Calculations on Cs2BrCl5 (space group P2_1/m, #11) with r2SCAN+rVV10 yield a density of 3.26 g/cm³, an energy above competing phases of 6 meV/atom and a cohesive energy of 2.53 eV/atom. With r2SCAN, we obtain for SnSrP (space group P4/nmm, #129) a spin polarisation of the current, negative for the minority spin of 0.0 %, a lowest plasma frequency of any direction of 1.87 eV, a highest plasma frequency of any direction of 4.90 eV, a resistivity times mean free path of 26.4 10⁻¹⁶ Ω m², a resistivity times mean free path, along the best axis of 19.9 10⁻¹⁶ Ω m² and a resistivity times mean free path, along the worst axis of 76.3 10⁻¹⁶ Ω m². Experimentally, Hg3Bi2S2Cl8 (C2/m) has a band gap of 3.26 eV (optical measurement). Calculations on Hg3Bi2S2Cl8 (space group C2/m, #12) with HSE06 yield a computed least direct gap of 4.12 eV. With LDA, we obtain for TaSiAs (space group P4/nmm, #129) a computed band gap of 0.0 eV. Experimentally, AgTaO3 (R3c) has a volume of 12.10 Å³/atom (diffraction). With PBE, we obtain for AgTaO3 (space group C2/c) a volume of 17 Å³ per atom. With r2SCAN, we obtain for HgHf (space group P4/nmm, #129) a bulk modulus of 101 GPa. Calculations on AlRu (space group P2_13, #198) (in the unit cell of PtAl) with PBEsol yield a density of states within about 0.2 eV of the Fermi level of 0.820 states/eV per atom. Experimentally, ThTe (Pm-3m) has a volume of 28.27 Å³/atom (diffraction). Calculations on ThTe (space group P-6m2, #187) with PBE yield a volume of 32 Å³ per atom. With LDA, we obtain for ZnMgSe2 (space group P3m1, #156) (-0.5% (0001) biaxial strain) a computed smallest direct gap of 1.601 eV. With r2SCAN+rVV10, we obtain for PbIBr (space group P2_1/m, #11) a static dielectric constant of 18. Calculations on Zr3Ti3Si2B (space group P-62m) with PBE yield a density of 5.35 g/cm³, an energy above competing phases of 4 meV/atom, a cohesive energy of 6.23 eV/atom and a states at Fermi level of 0.69 per eV per atom. Experimentally, UO3 (P-3m1) has a density of 8.34 g/cm³ (α, hexagonal, X-ray). With r2SCAN+U, we obtain for α-UO3 (space group P-3m1, #164) a density of 9.26 g/cm³ and an energy above competing phases of 78 meV/atom.